We ran HSE06 on monoclinic NbAsSe5 [P2_1/m] and found that its theoretical band gap E_g is 0.00 eV.

We ran r²SCAN on hexagonal Y3Au7Sn3 [P6_3/m] and found that its theoretical band gap E_g is 0.00 eV.

When monoclinic Rb2HOCl [P2_1/m] is calculated with HSE06, the theoretical band gap E_g is 5.12 eV.

We ran RS-DDH on β-copper(I) tetraiodomercurate(II) (under uniaxial strain of +3% in the [001] direction) and found that its theoretical band gap E_g is 2.01 eV. In the lab, Cu2HgI4 (I-42m) shows a band gap of 1.96 eV (film, optical measurement).

We ran HSE06 on tetragonal Ti4TaC5 [I4/m] and found that its theoretical band gap E_g is 0.00 eV.

We ran PBEsol on a slab model of the (100) surface of Pt4NiCu5 (~13 Å thick, indexed on the ordered crystal's axes, outermost Cu replaced by Ru) and found that its theoretical band gap E_g is 0.00 eV.

When rosiaite-type lead metaantimonate (P = 7.5 GPa) is calculated with HSE06@PBE, the theoretical band gap E_g is 2.86 eV. When PbSb2O6 (P-31m) is measured, the optical gap is 3.54 eV (taking the edge as indirect, at an unstated temperature, by diffuse reflectance, on a powder).

When orthorhombic Ba2VN3 [Cmce] is calculated with G0W0 with spin-orbit coupling, the theoretical band gap E_g is 2.57 eV.

When c-Zr3N4 [I-43d] (on the r2SCAN structure) is calculated with G0W0@r2SCAN, plus r2SCAN's shift by spin-orbit coupling, the theoretical band gap E_g is 1.45 eV. Measurements on it find a band gap of 1.6 eV (cubic (c-Zr3N4)).

When monoclinic Ag2Ga2STe3 [C2] (P = 3 GPa) is calculated with rSCAN, the theoretical band gap E_g is 1.04 eV.

When hexagonal Na3HoSi2O7 [P6_3/m] is calculated with HSE06 (remark: 4f levels left out), the theoretical band gap E_g is 5.72 eV.

We ran rVV10 on tetragonal Sn2HgS3 [I4/mmm] and found that its theoretical band gap E_g is 0.00 eV.

When rhombohedral Rb2SrCr3H12 [R-3m] is calculated with HSE06, the theoretical band gap E_g is 0.00 eV.

When ScAlIrO6 [P-31c] is calculated with HSE06, the theoretical band gap E_g is 1.74 eV.

We ran HSE06 on Fr5PuO6 [C2/m] and found that its theoretical band gap E_g is 3.35 eV.

When In2Si2S5O [Cm] (on the lattice of Al2Si2S5O) is calculated with HSE06, the theoretical band gap E_g is 2.17 eV.